Calculated properties

Co$_3$Mn (space group I4/mmm)
functional: r2SCAN
hyperbolic bandwidth: 0.00 eV
average interband contribution to Im(ε) in the 800–2500 nm range: 33

ordered Hf$_{0.5}$Zr$_{0.5}$As$_{0.5}$P$_{0.5}$ (space group P$\bar{6}$m2)
functional: r2SCAN
calculated band gap with SOC: 0.00 eV

double perovskite calcium magnesium tungstate, substitutional N on the O site, at (0.26, 0.72, 0.45), Wyckoff 4e, for the growth condition that minimizes the defect's E$_f$
functional: r2SCAN with HSE06 band edges
remark: further charges may be stable
energy of formation for net charge +3 with the electron chemical potential at the VBM: -2.31 eV
energy of formation for net charge +2 with the electron chemical potential at the VBM: -1.21 eV
energy of formation for net charge +1 with the electron chemical potential at the VBM: 0.79 eV
energy of formation for net charge 0 with the electron chemical potential at the VBM: 2.56 eV
energy of formation for net charge -1 with the electron chemical potential at the VBM: 4.53 eV

Ag$_2$Be$_{17}$S$_{18}$ (space group P$\bar{4}$2$_1$m)
functional: r2SCAN
calculated direct band gap: 1.69 eV

Cr$_4$CuMnSe$_8$ (space group F$\bar{4}$3m)
functional: r2SCAN
bulk modulus K: 76 GPa

C17H23NO4 (space group P1)
functional: r2SCAN+rVV10
formation enthalpy: -0.20 eV per atom

Be$_2$SiO$_4$ (beryllium orthosilicate) (space group I$\bar{4}$2d)
functional: r2SCAN
modulus of rigidity (G): 128 GPa
tensile modulus: 317 GPa
observed: Be2SiO4 (R-3): shear modulus = 98.9 GPa (isotropic average of measured elastic constants)

BeHgS$_2$ (space group Pmc2$_1$)
functional: r2SCAN
calculated E$_g$: 1.52 eV

La5Gd3O12 (space group P1)
functional: r2SCAN
hole eff. mass (3° from [011]): 4.1 m₀
hole effective mass at 20° from the normal to the bc plane: 12 m₀
hole eff. mass (20° from [01$\bar{1}$]): 14 m₀

O$_7$Ru$_2$Ti (space group Pnna)
functional: r2SCAN+rVV10
maximum local magnetic moment: 1.02 μ_B
volume magnetization μ$_{0M}$: 0.00 T
FM stabilisation energy against the most favourable competing order: -137 meV per magnetic atom

Mg2C3 (space group Pnnm)
functional: r2SCAN shifted to the HSE06 gap
RI at 589 nm (along a): 3.02
refractive index for 589 nm light polarised parallel to the b-axis: 2.42
real part of the refractive index for E ∥ c at 589 nm: 1.94

NiRhTe4 (space group P2/m)
functional: r2SCAN+rVV10
bulk modulus K: 56 GPa

AuCoMn$_4$N$_2$ (space group P$\bar{6}$m2)
functional: r2SCAN
magnetic moment per atom: 0.00 μB per atom

Au$_2$Sc$_2$Sn (space group P4/mbm)
functional: r2SCAN
reflectance at a wavelength of 450 nm: 56 %
reflectance at a wavelength of 550 nm: 57 %
reflectance at a wavelength of 633 nm: 60 %
reflectance at a wavelength of 650 nm: 61 %

ordered Sc$_{0.125}$Ga$_{0.875}$N (space group Cm), at a temperature of 600 K
functional: r2SCAN
phonon thermal conductivity along the a axis: 36 W/mK
κ$_L$ along b: 39 W/mK
phonon thermal conductivity parallel to c: 38 W/mK

C$_2$InTeZr$_4$ (space group P$\bar{6}$m2)
functional: r2SCAN
shortest Zr–C bond length: 2.33 Å
shortest Zr–Te bond length: 2.95 Å
shortest Zr–In bond length: 3.18 Å